{"compound": "CaCo2Sn2 (100) surface", "space_group": "I4/mmm, No. 139", "system": "8.3 Å slab", "method": "PBEsol+DMFT", "calculated Eg [eV]": 0.00}
{"compound": "Co4PdAl5", "space_group": "P4/mmm, No. 123", "method": "r2SCAN meta-GGA", "calculated Eg [eV]": 0.00}
{"compound": "LiCuRhF6", "space_group": "C2/c, No. 15", "method": "HSE06 hybrid DFT", "calculated Eg [eV]": 3.44}
{"compound": "CsAgIrCl6", "space_group": "P312, No. 149", "method": "HSE06 hybrid DFT", "calculated Eg [eV]": 0.40}
{"compound": "BaSnNbN3", "space_group": "Pna2_1, No. 33", "method": "r2SCAN+rVV10", "calculated Eg [eV]": 1.16}
{"compound": "monoclinic copper germanium sulfide", "space_group": "Cc, No. 9", "method": "TASK", "calculated Eg [eV]": 0.78, "experimental value": "band gap 1.65 eV (powder, 295 K, quantum-efficiency edge)"}
{"compound": "Ba10N5ClF4", "space_group": "R-3m, No. 166", "method": "HSE06 hybrid DFT", "calculated Eg [eV]": 1.89}
{"compound": "CsCdInF6", "space_group": "Imma, No. 74", "method": "HSE06 hybrid DFT", "calculated Eg [eV]": 5.41}
{"compound": "LiPtF6", "space_group": "R-3, No. 148", "method": "HSE12", "calculated Eg [eV]": 0.00}
{"compound": "SrInGe", "space_group": "Pnma, No. 62", "method": "r2SCAN meta-GGA", "calculated Eg [eV]": 0.00}
{"compound": "ordered Sn0.5Ge0.5Sb", "space_group": "R-3m, No. 166", "method": "HSE06 hybrid DFT", "calculated Eg [eV]": 0.00}
{"compound": "K8AuI4Br3", "space_group": "R-3m", "method": "r2SCAN+rVV10", "calculated Eg [eV]": 4.13}